First-principles data

Sr<sub>9</sub>Ho<sub>2</sub>Bi<sub>2</sub>Se<sub>9</sub> (space group C2/m) was studied in r2SCAN meta-GGA (remark: 4f levels left out), where its calculated band gap equals 1.26 eV.
Within r2SCAN meta-GGA, Rb<sub>3</sub>Li<sub>2</sub>HgF<sub>8</sub> (space group P-3m1) is found to have a DOS at E<sub>F</sub> with SOC of 0.61 per eV per atom.
SrAg<sub>6</sub>Si<sub>2</sub> (space group P4/mmm) was studied in r2SCAN meta-GGA, where its mean Bader basin volume V<sub>Bader</sub> of Sr equals 18.1 Å^3, its mean Bader basin volume V<sub>Bader</sub> of Ag equals 18.9 Å^3 and its mean Bader basin volume V<sub>Bader</sub> of Si equals 19.6 Å^3.
BaGeB<sub>2</sub>Se<sub>6</sub> (space group P1) was studied in r2SCAN meta-GGA, where its average on-site force constant of Ba equals 39 N/m, its average on-site force constant of Ge equals 219 N/m, its average on-site force constant of B equals 193 N/m and its average on-site force constant of Se equals 149 N/m.
Within r²SCAN+rVV10, Cs4NaCuO2Se (space group P4/mmm) is found to have a DOS effective mass m<sub>d</sub>* of the conduction band of 0.46 m_e, a conduction band effective density of states N<sub>c</sub> at room temperature of 7.9e+18 per cm³, a gap to the next-higher conduction band of 0.89 eV, an effective mass of a hole (m*<sub>h</sub>) of 3.3 m_e, a valence-band density-of-states effective mass of 12 m_e and an effective density of states in the valence band at room temperature of 1.1e+21 per cm³.
Zn<sub>2</sub>MnAl<sub>3</sub>S<sub>8</sub> (space group R-3m) (at 300 K) was studied in r2SCAN meta-GGA (remark: metallic, and in good metals electrons carry most of the heat; the lattice part leaves out scattering by electrons, so may be too high), where its a-axis phonon thermal conductivity κ<sub>ph</sub> equals 8.6 W/(m K), its phonon thermal conductivity along b equals 8.6 W/(m K) and its lattice thermal conductivity κ<sub>l</sub> in the c direction equals 8.7 W/(m K).
BaYAuTe<sub>2</sub>S (space group Cmcm) was studied in r²SCAN+rVV10 shifted to the HSE06 gap, where its n(0) equals 2.86, its optical permittivity ε<sub>opt</sub> equals 8.20, its refractive index at a wavelength of 589 nm equals 3.32, its long-wavelength Δn equals 0.047, its optical birefringence at 589 nm equals 0.228 and its direct absorption edge (α = 1 μm⁻¹) equals 2.05 eV.
Within DFT (PBEsol), CdHgSSe (space group Ima2) is found to have a formation energy per atom of -0.38 eV/atom.
Gd<sub>2</sub>MoO<sub>6</sub> (space group I4<sub>1</sub>/acd) was studied in r²SCAN+U, where its calculated band gap equals 2.80 eV. In experiments on Gd2MoO6 (C2/c), the band gap is 3.28 eV (powder, absorption edge from reflection spectrum).
Within r2SCAN meta-GGA, SrPd<sub>3</sub>Sn<sub>2</sub> (space group P6/mmm) is found to have a palladium 4d occupation number per atom of 9.4, a normalized first moment of the occupied Pd 4d projected density of states about E<sub>F</sub> of -3.30 eV, a tin 5s occupation number per atom of 1.4, a normalized first moment of the occupied Sn 5s projected density of states about E<sub>F</sub> of -8.13 eV, a tin 5p occupation number per atom of 2.9 and a normalized first moment of the occupied Sn 5p projected density of states about E<sub>F</sub> of -3.44 eV.
Bromine on the oxygen site (Br<sub>O</sub>) in glassy Si<sub>4</sub>N<sub>2</sub>O<sub>5</sub> was studied in HSE06 hybrid DFT (remark: this method missed its lab check in oxides; a learned potential made the glass; HSE06 spreads holes too much in silica; only 3 of 6 sites gave a value), where its std. dev. over sites, vertical level vs. VBM, 0 → +1 equals 0.90 eV and its std. dev. over sites, vertical level vs. VBM, 0 → -1 equals 1.20 eV.
Within r2SCAN meta-GGA, Ag2HgGeTeS3 (space group Cm) is found to have a hole Fröhlich coupling constant of 1.2 and a dimensionless Fröhlich coupling strength for conduction electrons of 0.45.
MnC₆O₆N₂H₆S₂F₆ (space group P1̄) was studied in r²SCAN+U+rVV10, where its 44 component of the elastic stiffness tensor in Voigt notation equals 3.3 GPa, its 55 component of the elastic stiffness tensor in Voigt notation equals 9.7 GPa, its 66 component of the elastic stiffness tensor in Voigt notation equals 16.9 GPa, its 14 component of the elastic stiffness tensor in Voigt notation equals -0.2 GPa, its 15 component of the elastic stiffness tensor in Voigt notation equals -0.2 GPa and its 16 component of the elastic stiffness tensor in Voigt notation equals 3.4 GPa.
Within B3LYP, TaNSe (space group Pmmn) is found to have an atomic volume of 31.2 A^3/atom.
Within rev-vdW-DF2, In<sub>4</sub>Al<sub>2</sub>N<sub>5</sub>Sb (space group P3m1) is found to have an electronic density of states near the Fermi level (within about 0.4 eV) of 0.158 states/eV per atom.
In<sub>3</sub>GaAs<sub>2</sub>Sb<sub>2</sub> (space group Pmm2) (+0.5% uniaxial strain along [010]) was studied in DFT (PBEsol), where its strain-induced change in total energy equals 0.099 meV/atom and its σ<sub>uniaxial</sub> (tensile > 0) equals 0.344 GPa.